Computed values

GGA-PBEsol run on orthorhombic scandium(III) sulfide in No. 70 finished: cell parameter a = 7.327 Å, cell length b = 10.28 Å, lattice parameter c = 21.84 Å
r²SCAN run on HgZnSTe in R3m finished: cell parameter a = 4.269 Å, lattice parameter c = 20.70 Å, density = 6.491 g/cm³, average nearest-neighbor distance = 2.465 Å
GGA-PBE run on PtPdAu2 in P2/m, +1.5% uniaxial strain along [001] finished: cell parameter a = 4.956 Å, cell length b = 2.850 Å, lattice parameter c = 5.038 Å, density = 17.30 g/cm³, average nearest-neighbor distance = 2.850 Å, minimum first-shell coordination distance d_min of Pt = 2.850 Å
GGA-PBEsol run on cubic K4Br3Cl in No. 229 finished: cell parameter a = 7.780 Å, density = 3.044 g/cm³, average nearest-neighbor distance = 3.369 Å, mean nearest-neighbour (NN) distance of bromine for a coordination number of 8 = 3.369 Å
GGA-PBEsol run on AlB2-type niobium diboride finished: cell parameter a = 3.095 Å, lattice parameter c = 3.289 Å, density = 6.972 g/cm³, average nearest-neighbor distance = 2.001 Å, minimum first-shell coordination distance d_min of Nb = 2.428 Å, d_max from Nb to its first coordination shell = 2.428 Å [lab value: a = 3.089, c = 3.3 Å (ε, AlB2 type), density = 6.97 g/cm³ (hexagonal)]
GGA-PBEsol run on Mn2AuGa in P4/mmm finished: cell parameter a = 3.236 Å, lattice parameter c = 5.540 Å, density = 10.78 g/cm³, average nearest-neighbor distance = 2.668 Å
GGA-PBEsol run on L10 ZnNi finished: cell parameter a = 2.669 Å, lattice parameter c = 3.228 Å, density = 8.962 g/cm³, average nearest-neighbor distance = 2.483 Å [lab value: a = 2.747, c = 3.19 Å (β1, CuAu (L1_0) type, at 50 at.% Ni, X-ray diffraction)]
GGA-PBEsol run on hexagonal lanthanum oxysulfide, +3% biaxial strain in the (0001) plane finished: cell parameter a = 4.136 Å, lattice parameter c = 6.691 Å, density = 5.727 g/cm³, average nearest-neighbor distance = 2.477 Å, minimum first-shell coordination distance d_min of La = 2.338 Å, d_max from La to its first coordination shell = 2.464 Å [lab value: La2O2S (A-type rare earth oxide, P-3m1): a = 4.051, c = 6.943 Å; unstrained La2O2S (P-3m1): density = 5.77 g/cm³]
r²SCAN run on Sc2O3 in C2/m, Cl substituting for O (4-fold site), 1 in 18 finished: cell parameter a = 11.79 Å, cell length b = 3.159 Å, lattice parameter c = 6.951 Å, ⟨d⟩ from the doped site to its 4 NNs = 2.521 Å, relative change in volume per atom = 2.733 %
PBE+D3(BJ) run on trigonal Mo2Se3Te in No. 156, -1% biaxial strain in the (0001) plane finished: cell parameter a = 3.298 Å, lattice parameter c = 13.02 Å, density = 7.536 g/cm³, average nearest-neighbor distance = 2.556 Å, minimum first-shell coordination distance d_min of Te = 2.700 Å, d_max from Te to its first coordination shell = 2.700 Å
r²SCAN run on tetragonal Sc2BC2 in No. 139 finished: cell parameter a = 3.333 Å, lattice parameter c = 10.66 Å, density = 3.498 g/cm³, average nearest-neighbor distance = 1.777 Å [lab value: a = 3.326, c = 10.674 Å (diffraction)]
GGA-PBEsol run on trigonal Mg2CaAs2 in No. 164, -0.75% biaxial strain in the (0001) plane finished: cell parameter a = 4.305 Å, lattice parameter c = 7.074 Å, density = 3.489 g/cm³, average nearest-neighbor distance = 2.708 Å, minimum first-shell coordination distance d_min of As = 2.625 Å, d_max from As to its first coordination shell = 3.038 Å [lab value: unstrained Mg2CaAs2 (Al2CaSi2 type, P-3m1): density = 3.4 g/cm³ (X-ray density); unstrained Mg2CaAs2 (P-3m1): a = 4.34, c = 7.13 Å (diffraction)]
GGA-PBEsol run on rock salt strontium selenide in No. 225 finished: cell parameter a = 6.190 Å, density = 4.665 g/cm³, average nearest-neighbor distance = 3.095 Å, minimum first-shell coordination distance d_min of Se = 3.095 Å, d_max from Se to its first coordination shell = 3.095 Å [lab value: a = 6.23 Å (cF8), density = 4.54 g/cm³]
GGA-PBEsol run on monoclinic SiGe in No. 8 finished: cell parameter a = 10.93 Å, cell length b = 3.919 Å, lattice parameter c = 12.94 Å, density = 3.621 g/cm³, average nearest-neighbor distance = 2.386 Å, conventional-cell β = 90.51 degrees
GGA-PBEsol run on scheelite-type NaO4I finished: cell parameter a = 5.353 Å, lattice parameter c = 11.76 Å, density = 4.215 g/cm³, average nearest-neighbor distance = 1.917 Å [lab value: a = 5.33, c = 11.95 Å (H0_4 type), density = 4.174 g/cm³ (H0_4, tetragonal)]
rev-vdW-DF2 run on graphite (carbon) in No. 194, +1.5% biaxial strain in the (0001) plane finished: cell parameter a = 2.505 Å, lattice parameter c = 6.639 Å, density = 2.211 g/cm³, average nearest-neighbor distance = 1.446 Å, minimum first-shell coordination distance d_min of C = 1.446 Å, d_max from C to its first coordination shell = 1.446 Å [lab value: unstrained C (graphite (A9), P63/mmc): a = 2.46, c = 6.75 Å; unstrained C (pyrolytic graphite, P63/mmc): density = 2.3 g/cm³]
GGA-PBEsol run on zinc blende cadmium sulfide, +2.4% uniaxial strain along [111] finished: cell parameter a = 5.851 Å, density = 4.793 g/cm³, average nearest-neighbor distance = 2.532 Å, minimum first-shell coordination distance d_min of S = 2.532 Å, d_max from S to its first coordination shell = 2.541 Å, strain averaged over the two transverse directions = -0.740 % [lab value: unstrained CdS (cubic, F-43m): a = 5.82 Å (X-ray diffraction), density = 4.82 g/cm³]
GGA-PBEsol run on rock-salt RbF in Fm-3m finished: cell parameter a = 5.610 Å, density = 3.931 g/cm³, average nearest-neighbor distance = 2.805 Å, mean nearest-neighbour (NN) distance of rubidium for a coordination number of 6 = 2.805 Å [lab value: a = 5.652 Å (fcc, 298 K), density = 3.74 g/cm³ (rock-salt)]
GGA-PBEsol run on hexagonal NbZr2HfN4 in No. 187 finished: cell parameter a = 3.097 Å, lattice parameter c = 10.90 Å, density = 9.347 g/cm³, average nearest-neighbor distance = 2.232 Å
GGA-PBEsol run on beta-nickel diarsenide finished: cell parameter a = 4.734 Å, cell length b = 5.760 Å, lattice parameter c = 3.534 Å, density = 7.188 g/cm³, average nearest-neighbor distance = 2.333 Å, shortest interatomic distance = 2.333 Å [lab value: a = 4.79 Å (oP6, on the paper's own axes), density = 7.091 g/cm³ (rammelsbergite, 300 K)]
GGA-PBE run on tetragonal ZnCd2MgTe4 in No. 82 finished: cell parameter a = 6.480 Å, lattice parameter c = 12.95 Å, density = 5.037 g/cm³, average nearest-neighbor distance = 2.748 Å, minimum first-shell coordination distance d_min of Mg = 2.810 Å, d_max from Mg to its first coordination shell = 2.810 Å
r²SCAN run on chalcopyrite TlCuSe2 finished: cell parameter a = 5.891 Å, lattice parameter c = 11.85 Å, density = 6.878 g/cm³, average nearest-neighbor distance = 2.488 Å, shortest interatomic distance = 2.410 Å [lab value: a = 5.83 Å (chalcopyrite, 300 K), density = 7.11 g/cm³ (chalcopyrite, low-temperature form)]
r²SCAN run on monoclinic ZrHf5CN5 in No. 8, -0.8% uniaxial strain along [001] finished: cell parameter a = 16.78 Å, cell length b = 3.226 Å, lattice parameter c = 5.540 Å, density = 12.51 g/cm³, average nearest-neighbor distance = 2.248 Å, minimum first-shell coordination distance d_min of Hf = 2.228 Å
GGA-PBEsol run on PdTe2 in P-3m1, at 0.5 GPa finished: cell parameter a = 4.032 Å, lattice parameter c = 5.054 Å, density = 8.438 g/cm³, average nearest-neighbor distance = 2.694 Å, minimum first-shell coordination distance d_min of Pd = 2.694 Å, d_max from Pd to its first coordination shell = 2.694 Å [lab value: PdTe2 (Cd(OH)2 (C6) type, P-3m1) at ambient pressure: a = 4.028 Å; PdTe2 (CdI2 type, P-3m1) at ambient pressure: density = 8.29 g/cm³ (polycrystal)]
GGA-PBEsol run on tetragonal AlB2N2P in No. 119 finished: cell parameter a = 2.969 Å, lattice parameter c = 12.66 Å, density = 3.200 g/cm³, average nearest-neighbor distance = 1.766 Å, minimum first-shell coordination distance d_min of Al = 1.866 Å, d_max from Al to its first coordination shell = 1.866 Å
GGA-PBEsol run on D022 vanadium trialuminide in No. 139 finished: cell parameter a = 3.738 Å, lattice parameter c = 8.246 Å, density = 3.801 g/cm³, average nearest-neighbor distance = 2.643 Å [lab value: a = 3.78, c = 8.321 Å (diffraction)]
GGA-PBEsol run on tetragonal Al2GaP3 in No. 119 finished: cell parameter a = 3.864 Å, lattice parameter c = 16.36 Å, density = 2.946 g/cm³, average nearest-neighbor distance = 2.364 Å, minimum first-shell coordination distance d_min of Al = 2.365 Å, d_max from Al to its first coordination shell = 2.367 Å
GGA-PBEsol run on trigonal lithium zirconium nitride in No. 164, +1.6% biaxial strain in the (0001) plane finished: cell parameter a = 3.311 Å, lattice parameter c = 5.371 Å, density = 4.335 g/cm³, average nearest-neighbor distance = 2.131 Å, minimum first-shell coordination distance d_min of N = 2.100 Å, d_max from N to its first coordination shell = 2.251 Å [lab value: unstrained Li2ZrN2 (P-3m1): a = 3.285, c = 5.461 Å (powder diffraction)]
GGA-PBEsol run on cubic CdY in No. 221 finished: cell parameter a = 3.688 Å, density = 6.666 g/cm³, average nearest-neighbor distance = 3.194 Å, mean nearest-neighbour (NN) distance of cadmium for a coordination number of 8 = 3.194 Å [lab value: a = 3.719 Å (diffraction)]
GGA-PBE run on rhombohedral strontium titanate in No. 160 finished: cell parameter a = 5.581 Å, lattice parameter c = 6.859 Å, density = 4.940 g/cm³, average nearest-neighbor distance = 2.059 Å, mean nearest-neighbour (NN) distance of strontium for a coordination number of 12 = 2.796 Å [lab value: SrTiO3 (isometric, Pm-3m): density = 5.13 g/cm³ (single crystal)]
r2SCAN+rVV10 run on monoclinic Ge2Sb4SeTe7 in No. 8 finished: cell parameter a = 27.93 Å, cell length b = 4.214 Å, lattice parameter c = 7.288 Å, density = 6.236 g/cm³, average nearest-neighbor distance = 2.943 Å, conventional-cell β = 94.92 degrees
GGA-PBEsol run on Ti2Pd3Si2 in R3m, W substituting for Ti (11-fold site), 1 in 8 finished: cell parameter a = 4.164 Å, lattice parameter c = 21.52 Å, ⟨d⟩ from the doped site to its 11 NNs = 2.878 Å, relative change in volume per atom = -0.034 %